Measured properties

| compound | cell volume [Å³], experimental |
|---|---|
| NaInGe2O6 (C2/c, Z = 4, 293 K, diffraction) | 501.6 |
| Na2ZnSi3O8 (P21, Z = 2, diffraction) | 358 |
| Ba2GdInSe5 (Cmc21, 36 atoms per cell, 153 K, diffraction) | 1064 |
| Ba2CdAs2 (Cmc21, Z = 4, single crystal, single-crystal X-ray diffraction) | 643.6 |
| B2Os (Pmmn, 6 atoms per cell, diffraction) | 55.1 |
| Eu2Cu6P5 (I4/mmm, Z = 2, 293 K, diffraction) | 408.6 |
| TeH8C4O2F4 (C2/c, 76 atoms per cell, 100 K, diffraction) | 757.6 |
| K4BaU3O12 (Im-3m, Z = 2, diffraction) | 663.7 |
| C11H10O2 (P-1, Z = 2, 293 K, diffraction) | 442.7 |
| DyCoO3 (Pnma, 20 atoms per cell, 0.25 K, neutron powder diffraction) | 206.5 |
| Ti4Ir2O (Fd-3m, Z = 16, 298 K, powder X-ray diffraction) | 1573 |
| SrTaO2N (alloy, I4/mcm, Z = 4, diffraction) | 261.5 |
| BN (F-43m, 8 atoms per cell, X-ray diffraction) | 47.32 |
| BaThO3 (cubic perovskite, Pm-3m, 5 atoms per cell) | 90.94 |
| RbNbS2O9 (Pnma, 52 atoms per cell, diffraction) | 779.7 |
| Er2CrS4 (Pca21, 56 atoms per cell, diffraction) | 1181 |